r2SCAN meta-GGA predicts that RaBa3Nb4O14 (radium barium niobium oxide) in P2_1, monoclinic has a V/N of 15.3 Å^3/atom. Measurements on NaCl (Fm-3m) find a volume of 22.43 Å³/atom (298 K, diffraction). MACE-MPA-0 (machine-learned potential) gives halite (sodium chloride) a V/N of 23.3 Å^3/atom. DFT (PBEsol) gives ordered In0.25Ga0.5Al0.25P in I-42m, tetragonal a V/N of 21.4 Å^3/atom. DFT (PBEsol) predicts that Sc2Rh5B2Te in P4/mbm, tetragonal has a V/N of 13.8 Å^3/atom. Experiment gives Li (R-3m) a volume of 21.06 Å³/atom (20 K, diffraction). DFT (PBE) predicts that 9R lithium in R-3m, rhombohedral has a V/N of 20.3 Å^3/atom. Measurements on InBi (P4/nmm) find a volume of 29.88 Å³/atom (diffraction). r2SCAN+rVV10 predicts that indium bismuthide in P4/nmm, tetragonal has a V/N of 30.5 Å^3/atom. r2SCAN meta-GGA predicts that Fe2MnGa in Cmcm has a V/N of 12.8 Å^3/atom. In experiments on BN (F-43m) at ambient pressure, the volume is 5.91 Å³/atom (diffraction). DFT (PBE) gives cubic boron nitride (external pressure of 8 GPa) a V/N of 5.8 Å^3/atom. r2SCAN+rVV10 predicts that MoKrI3 in P6_3/mmc, hexagonal has a V/N of 38.0 Å^3/atom. r2SCAN+rVV10 predicts that ordered Cs0.5Rb0.5Cl in Fm-3m, cubic has a V/N of 31.9 Å^3/atom. PET-OMAD-S (machine-learned potential) gives A15 W3Si in Pm-3n, cubic a V/N of 14.7 Å^3/atom. r2SCAN+rVV10 gives RbTaSe3 (rubidium tantalum selenide) in P6_3mc, hexagonal a V/N of 28.7 Å^3/atom.